r2SCAN gives Sr2Pt4AlGe3 in P-4m2, #115 an energy above the ground-state hull of 42 meV/atom, an E_coh per atom of 5.06 eV/atom, a DOS(EF) of 0.49 per eV per atom, a bare Sommerfeld coefficient of 11.5 mJ/(mol K²), a density of 10.18 g cm⁻³ and a heat of formation with spin-orbit effects included of -0.887 eV/atom. r2SCAN predicts that Sc4RuIr in P4/mmm, #123 has an energy above the ground-state hull of 80 meV/atom, an E_coh per atom of 5.53 eV/atom, a DOS(EF) of 0.64 per eV per atom, a bare Sommerfeld coefficient of 9.00 mJ/(mol K²), a density of 6.46 g cm⁻³ and a heat of formation with spin-orbit effects included of -0.602 eV/atom. r2SCAN predicts that Ba3Au2Sn3 in Cmcm, #63 has an energy above the ground-state hull of 43 meV/atom, an E_coh per atom of 3.62 eV/atom, a DOS(EF) of 0.73 per eV per atom, a bare Sommerfeld coefficient of 13.68 mJ/(mol K²), a density of 7.16 g cm⁻³ and a heat of formation with spin-orbit effects included of -0.780 eV/atom. r²SCAN+rVV10 predicts that BiSc3Te2 in I4/mmm has an energy above the ground-state hull of 52 meV/atom, an E_coh per atom of 4.52 eV/atom, a DOS(EF) of 0.62 per eV per atom, a bare Sommerfeld coefficient of 8.70 mJ/(mol K²), a density of 6.45 g cm⁻³ and a heat of formation with spin-orbit effects included of -1.141 eV/atom. PBEsol predicts that rhombohedral NiS has a softest optical mode frequency at q = 0 (negative if unstable) of 158.6 1/cm, a linear CTE α_avg (300 K) of 10.64 ppm/°C, a Grüneisen coefficient at a temperature of 300 K of 1.632, a CP(T = 300 K) of 45.66 J/(mol K) and a S at 298.15 K of 50.08 J/(mol K). When it is measured, the linear thermal expansion coefficient is 14.5 10⁻⁶/K (295 K), the heat capacity is 11.26 cal/(mol K) (γ, 298 K) and the standard entropy is 53 J/(mol K) (298.15 K, evaluated compilation). r²SCAN+rVV10 predicts that NbPdSe5 in Cmcm, #63 has an energy above the ground-state hull of 15 meV/atom, an E_coh per atom of 4.12 eV/atom, a DOS(EF) of 0.21 per eV per atom, a bare Sommerfeld coefficient of 3.43 mJ/(mol K²) and a density of 6.26 g cm⁻³. r2SCAN predicts that Sr6AgGa in I4/mmm, #139 has an energy above the ground-state hull of 32 meV/atom, an E_coh per atom of 2.23 eV/atom, a DOS(EF) of 0.53 per eV per atom, a bare Sommerfeld coefficient of 10.08 mJ/(mol K²) and a density of 3.47 g cm⁻³. r2SCAN gives Cu6Ag in Immm, #71 an energy above the ground-state hull of 57 meV/atom, an E_coh per atom of 3.69 eV/atom, a DOS(EF) of 0.30 per eV per atom, a bare Sommerfeld coefficient of 4.90 mJ/(mol K²) and a density of 9.41 g cm⁻³. PET-OMAD, anharmonic (SCPH), at 300 K, on a structure that the potential relaxed and DFT didn't gives WMoB in Fmmm, #69 (temperature: 300) a volume at room temperature from SCPH with a machine-learned potential of 12.14 Å³ per atom and a vibrational entropy at room temperature from SCPH with a machine-learning potential of 72.9 J/(mol K). r2SCAN gives La2MgPt2 in P4/mbm, #127 an energy above the ground-state hull of 31 meV/atom, an E_coh per atom of 5.24 eV/atom, a DOS(EF) of 0.68 per eV per atom, a bare Sommerfeld coefficient of 7.95 mJ/(mol K²), a density of 9.27 g cm⁻³ and a heat of formation with spin-orbit effects included of -1.020 eV/atom. r2SCAN predicts that BaSrSn in Pnma has a heat capacity at 50 K and constant volume of 48.0 J/(mol K), a heat capacity at 100 K and constant volume of 66.0 J/(mol K), a heat capacity at 200 K and constant volume of 72.6 J/(mol K), a heat capacity at 298 K and constant volume of 73.8 J/(mol K), a heat capacity at 600 K and constant volume of 74.7 J/(mol K) and a heat capacity at 1000 K and constant volume of 74.7 J/(mol K). r2SCAN predicts that Ca2Ag4F9 in C2/c, #15 has an energy above the ground-state hull of 66 meV/atom, an E_coh per atom of 3.94 eV/atom, a DOS(EF) of 0.37 per eV per atom, a bare Sommerfeld coefficient of 12.9 mJ/(mol K²) and a density of 5.15 g cm⁻³.